First-principles data

| Compound | Symmetry | System | Theory | Theoretical energy band gap [eV] | experiment |
|---|---|---|---|---|---|
| TaNbCo4 | F-43m | - | r²SCAN | 0.0 | - |
| tetragonal Cs₂RbNbTe₄ | I4̄2m | - | HSE06 | 1.9 | - |
| dolomite-type BaTi(BO₃)₂ | - | - | HSE06 | 4.3 | - |
| cubic BaZrO3 | Pm-3m | - | r²SCAN | 3.7 | band gap 5.1 eV (powder, UV-vis diffuse reflectance) |
| tetragonal InAlSb₂ | P4̄m2 | - | r²SCAN+rVV10 | 1.0 | - |
| monoclinic ZrSnF₆ | P2/c | - | QSGW | 7.8 | - |
| tetragonal TiRu₂Al₃ | P4/mmm | - | HSE06 | 0.0 | - |
| triclinic Ti₂Ta₂Mo | P1̄ | - | HSE06 | 0.0 | - |
| monoclinic Rb₂U₃Se₈ | C2/m | - | HSE06 | 0.4 | - |
| orthorhombic Ag₃PTe₄ | Pmn2₁ | - | G0W0 with spin-orbit coupling | 0.4 | - |
| K2S2 | P-62m | - | r²SCAN+rVV10 | 1.7 | - |
| rhombohedral AgAu₃S₂ | R3̄m | - | HSE06 | 2.4 | - |
| orthorhombic Mn₂Pd₇Au₃ | Fmmm | - | r²SCAN | 0.0 | - |
| tetragonal NaAlPo₂ | I4/mcm | - | HSE06 | 1.4 | - |
| tetragonal Zr₅TaIr₂ | P4̄m2 | on the lattice of Ti5TaIr2 | HSE06 | 0.0 | - |
| trigonal B₄P₃As | P3m1 | - | r²SCANh | 1.6 | - |